Within r2SCAN, tetragonal Ti5Mn2Ga (I4/mmm, no. 139) is found to have an energy above the ground-state hull of 20 meV atom⁻¹, a cohesive energy (E_coh) of 4.30 eV per atom, a density of states at the Fermi level of 0.65 per eV per atom, a bare electronic specific heat coefficient γ of 12.24 mJ/(mol K²) and a density ρ of 5.81 g/cc. FeTi2Si2 (Immm) (+4.5% shear strain between [001] and [010]) was studied in PBEsol+DMFT, where its Sommerfeld coefficient γ equals 10.705 mJ/(mol K²). Within r2SCAN, cubic PtPS (P2_13, no. 198) is found to have an energy above the ground-state hull of 112 meV atom⁻¹, a cohesive energy (E_coh) of 4.53 eV per atom, a density of states at the Fermi level of 0.31 per eV per atom, a bare electronic specific heat coefficient γ of 2.22 mJ/(mol K²), a density ρ of 8.60 g/cc and an E_form (SOC) of -0.503 eV per atom. Within PBEsol+DMFT, monoclinic Pd3RhNi (Cm, no. 8) is found to have a Sommerfeld coefficient γ of 39.375 mJ/(mol K²). Mg5Pd6As (Cmmm) was studied in r2SCAN, where its energy above the ground-state hull equals 36 meV atom⁻¹, its cohesive energy (E_coh) equals 3.65 eV per atom, its density of states at the Fermi level equals 0.36 per eV per atom, its bare electronic specific heat coefficient γ equals 10.2 mJ/(mol K²) and its density ρ equals 7.39 g/cc. Within r2SCAN+rVV10, monoclinic Na2CrHf2Te6 (C2/m, no. 12) is found to have an energy above the ground-state hull of 38 meV atom⁻¹, a cohesive energy (E_coh) of 4.03 eV per atom, a density of states at the Fermi level of 0.13 per eV per atom, a bare electronic specific heat coefficient γ of 3.3 mJ/(mol K²), a density ρ of 6.25 g/cc and an E_form (SOC) of -0.891 eV per atom. orthorhombic La3HfAs4 (Cmmm, no. 65) was studied in r2SCAN+rVV10, where its energy above the ground-state hull equals 55 meV atom⁻¹, its cohesive energy (E_coh) equals 5.57 eV per atom, its density of states at the Fermi level equals 0.25 per eV per atom, its bare electronic specific heat coefficient γ equals 4.80 mJ/(mol K²), its density ρ equals 7.04 g/cc and its E_form (SOC) equals -1.615 eV per atom. Within r2SCAN, Sc4GeSe2 (Cmcm) is found to have an energy above the ground-state hull of 80 meV atom⁻¹, a cohesive energy (E_coh) of 4.90 eV per atom, a density of states at the Fermi level of 0.65 per eV per atom, a bare electronic specific heat coefficient γ of 10.78 mJ/(mol K²) and a density ρ of 4.59 g/cc. Within r2SCAN, BaGe2O5 (Cmce) is found to have a phonon entropy S_ph(50 K) of 10.4 J/(mol K), a phonon entropy S_ph(100 K) of 37.6 J/(mol K), a phonon entropy S_ph(200 K) of 98.4 J/(mol K), a phonon entropy S_ph(298 K) of 151.2 J/(mol K), a phonon entropy S_ph(600 K) of 268.8 J/(mol K) and a phonon entropy S_ph(1000 K) of 365.6 J/(mol K). γ-FeSi2 was studied in PBEsol+DMFT, where its Sommerfeld coefficient γ equals 9.273 mJ/(mol K²). Within PBEsol+DMFT, tetragonal Al4Co5 (I4/mmm, no. 139) (fixed Fe4Co5 cell) is found to have a Sommerfeld coefficient γ of 39.654 mJ/(mol K²). orthorhombic TaNbBeB (Amm2, no. 38) was studied in r2SCAN, where its energy above the ground-state hull equals 0.0 meV atom⁻¹, its cohesive energy (E_coh) equals 6.70 eV per atom, its density of states at the Fermi level equals 0.36 per eV per atom, its bare electronic specific heat coefficient γ equals 3.44 mJ/(mol K²), its density ρ equals 10.06 g/cc and its E_form (SOC) equals -0.606 eV per atom. Within a learned potential, harmonic, at constant volume, without any electrons' part, on a structure that the potential relaxed and DFT didn't, trigonal Bi2O3 (P3, no. 143) is found to have a constant-volume heat capacity C_V at 298 K (MLIP, harmonic approximation) of 106.5 J/(mol K). Measurements on Bi2O3 (P21/c) find a heat capacity of 114 J/(mol K) (298.15 K, evaluated compilation). orthorhombic Co4Ni (Immm, no. 71) was studied in PBEsol+DMFT, where its Sommerfeld coefficient γ equals 67.45 mJ/(mol K²). Within r2SCAN, Ti5RhGa6 (Immm) is found to have an energy above the ground-state hull of 94 meV atom⁻¹, a cohesive energy (E_coh) of 4.32 eV per atom, a density of states at the Fermi level of 0.67 per eV per atom, a bare electronic specific heat coefficient γ of 19.0 mJ/(mol K²) and a density ρ of 6.92 g/cc. Within r2SCAN+rVV10, monoclinic Ba6InI5 (C2/m, no. 12) is found to have an energy above the ground-state hull of 0.0 meV atom⁻¹, a cohesive energy (E_coh) of 3.39 eV per atom, a density of states at the Fermi level of 0.42 per eV per atom, a bare electronic specific heat coefficient γ of 11.8 mJ/(mol K²), a density ρ of 5.00 g/cc and an E_form (SOC) of -1.446 eV per atom.